Experimental results

[measured] InBiO3 (Pna21, Z = 4, diffraction): unit-cell volume = 279.7 Å³
[measured] PdSb (NiAs type, P63/mmc, 4 atoms per cell): unit-cell volume = 80.08 Å³
[measured] Cu3Sn (γ, cF16, Fm-3m, 16 atoms per cell): unit-cell volume = 228.1 Å³
[measured] Na2Ti2As2O (anti-K2NiF4 type, I4/mmm, 14 atoms per cell, 310 K, powder neutron diffraction): unit-cell volume = 255.3 Å³
[measured] HoPtIn (P-62m, 9 atoms per cell, single crystal, single-crystal X-ray diffraction): unit-cell volume = 190 Å³
[measured] TaAl3 (TiAl3 type (D0_22), I4/mmm, 16 atoms per cell, face-centred F4/mmm cell): unit-cell volume = 250.9 Å³
[measured] Ba4Ti2PtO10 (Cmce, 68 atoms per cell, diffraction): unit-cell volume = 1007 Å³
[measured] UIn3 (Pm-3m, 4 atoms per cell, diffraction): unit-cell volume = 97.4 Å³
[measured] K11Li(MnO4)4 (I-42m, Z = 2): unit-cell volume = 1085 Å³
[measured] TaCuN2 (R-3m, hexagonal axes, Z = 3, 293 K, diffraction): unit-cell volume = 148.5 Å³
[measured] BaTiO3 (cubic perovskite, Pm-3m, 5 atoms per cell): unit-cell volume = 63.81 Å³
[measured] Rh (fcc, Fm-3m, 4 atoms per cell, 298 K): unit-cell volume = 54.44 Å³
[measured] MgSiP2 (I-42d, Z = 4, diffraction): unit-cell volume = 330.4 Å³
[measured] Lu2CuB4O10 (P21/c, Z = 2, diffraction): unit-cell volume = 300.9 Å³
[measured] Sr(FeP)2 (I4/mmm, Z = 2, crystal structure determination): unit-cell volume = 169.9 Å³
[measured] GaV4S8 (rhombohedral distorted lacunar spinel, R3m, hexagonal axes, 39 atoms per cell, 30 K, hexagonal setting, single crystal X-ray diffraction): unit-cell volume = 671.1 Å³
[measured] LiTl (CsCl type, Pm-3m, Z = 1): unit-cell volume = 40.14 Å³
[measured] TbC3O5N9H2 (Fmm2, 80 atoms per cell, 296 K, diffraction): unit-cell volume = 1076 Å³
[measured] IrSbTe (pyrite type, P213, Z = 4, 298 K, ordered): unit-cell volume = 261.8 Å³
[measured] C9H3F5 (P-1, Z = 2, 183 K, diffraction): unit-cell volume = 384.4 Å³
[measured] Ce2Pd2Cd (P4/mbm, 10 atoms per cell, X-ray diffraction): unit-cell volume = 238 Å³
[measured] H3C6SBrN2 (P-1, 26 atoms per cell, 293 K, diffraction): unit-cell volume = 339.1 Å³
[measured] C6H17BNCl (P21, 52 atoms per cell, 150 K, diffraction): unit-cell volume = 433.4 Å³
[measured] SiNi2O4 (Pnma, 28 atoms per cell, diffraction): unit-cell volume = 283.1 Å³
[measured] LaS (Fm-3m, Z = 4, diffraction): unit-cell volume = 193.9 Å³
[measured] LiMnPO4 (Pnma, Z = 4, 150 K, four-circle X-ray diffraction): unit-cell volume = 300.1 Å³
[measured] CoCr2O4 (cubic spinel, Fd-3m, 56 atoms per cell, 298 K, powder XRD): unit-cell volume = 578.8 Å³
[measured] K4MnCl6 (chlormanganokalite, R-3c, hexagonal axes, Z = 6): unit-cell volume = 1825 Å³
[measured] Cu (Fm-3m, 4 atoms per cell, diffraction): unit-cell volume = 47.24 Å³
[measured] Ba6Lu2W3O18 (R-3m, hexagonal axes, Z = 3, diffraction): unit-cell volume = 1261 Å³
[measured] MgZn2 (hexagonal Laves (MgZn2 type), P63/mmc, 12 atoms per cell, coherent rod precipitates in Mg alloy): unit-cell volume = 199 Å³
[measured] Na(NH4)2Rh(NO2)6 (Fm-3, Z = 4, cubic, X-ray diffraction): unit-cell volume = 1164 Å³